r2SCAN+SOC gives holes in C10H14CdN4O4 [P-1] a Seebeck coefficient at 900 K (doping 1e+18 per cm³) of 762 μV/K, a Seebeck coefficient at 900 K (doping 1e+19 per cm³) of 563 μV/K, a Seebeck coefficient at 900 K (doping 1e+20 per cm³) of 364 μV/K and a Seebeck coefficient at 900 K (doping 1e+21 per cm³) of 161 μV/K.
DFT-r2SCAN predicts that 121Sb Mössbauer spectroscopy of PdIr3Ba2Sb4 [P-4m2] has a mean isomer shift against InSb of 1.41 mm/s.
DFT-r2SCAN gives YAg2Zn4 [I4/mmm] a mean Bader charge (Y) of 1.64 e, a mean Bader charge (Ag) of -0.38 e and a mean Bader charge (Zn) of -0.22 e.
r2SCAN+SOC predicts that C12H13NO3RuSi [P-1] has a valence spin splitting of 0.00 meV, a valence spin splitting coefficient α of 0.00 eV Å, a conduction spin splitting of 0.00 meV and a conduction spin splitting coefficient α of 0.00 eV Å.
AM05 gives KBiSe2 [R3m] (at 3 GPa) a calculated band gap of 1.09 eV. Experiment gives KBiSe2 (R-3m) at ambient pressure a band gap of 1.09 eV (powder, diffuse reflectance).
DFT-r2SCAN predicts that ScO2H [R-3m] has a density of 3.24 g/cm³ and a cohesive energy of 5.76 eV/atom. Experiment gives ScO2H (orthorhombic, Cmcm) a density of 3020 kg/m³, or 3.02 g/cm³.
DFT-r2SCAN gives Fe6Ge5 [C2/m] a volume of 13.2 Å³ per atom.
DFT-r2SCAN predicts that NaTiO5As [P21/c] has a hole mass (at 6° from [101]) of 2.8 m_e, a hole mass (at 11° from [10−1]) of 7.0 m_e and a hole mass (along b) of 11 m_e.
r2SCAN+SOC predicts that holes in Zn2NF [Pna21] has a Seebeck coefficient at 600 K (doping 1e+18 per cm³) of 790 μV/K, a Seebeck coefficient at 600 K (doping 1e+19 per cm³) of 592 μV/K, a Seebeck coefficient at 600 K (doping 1e+20 per cm³) of 394 μV/K and a Seebeck coefficient at 600 K (doping 1e+21 per cm³) of 196 μV/K.
DFT-r2SCAN predicts that PdMo2Ta3 [P4/mmm] (remark: metallic, and in good metals electrons carry most of the heat) has a bulk over shear modulus of 3.17, a longitudinal sound speed of 4.82 km/s, a transverse sound speed of 2.27 km/s, a mean sound speed of 2.56 km/s, a Debye temperature of 298 K and a minimum lattice thermal conductivity of 0.80 W/(m K).
DFT-r2SCAN predicts that InCu2Pd6 [C2/m] has a plasma frequency of 4.08 eV, a rms Fermi velocity of 3.98 ×10⁵ m/s, a resistivity times mean free path of 14.8 ×10⁻¹⁶ Ω m², a lowest plasma frequency of 3.69 eV, a highest plasma frequency of 4.61 eV and a resistivity times mean free path along best axis of 12.9 ×10⁻¹⁶ Ω m².
DFT-PBEsol gives the (100) surface of Mn5Co [Cmmm] (7.0 Å film) (remark: doubtful) a net magnetic moment of 1.28 μB per atom.